Computed values

Q: What does r²SCAN give for Nb2PtAu (Cmmm)?
A: The volume is 16.7 Å³ per atom.

Q: What does GGA-PBEsol give for PdAg6 (R-3m) (external pressure of 10 GPa)?
A: The volume is 15.3 Å³ per atom.

Experiment gives Cu3Sn (Pmmn) a volume of 14.05 Å³/atom (diffraction).
Task: estimate the PET-OMat-S (machine-learned potential) result for ε-Cu3Sn (Pmmn).
Answer: volume 14.5 Å³ per atom

Task: estimate the r²SCAN result for ScRhGa (Pnma).
Answer: volume 16.9 Å³ per atom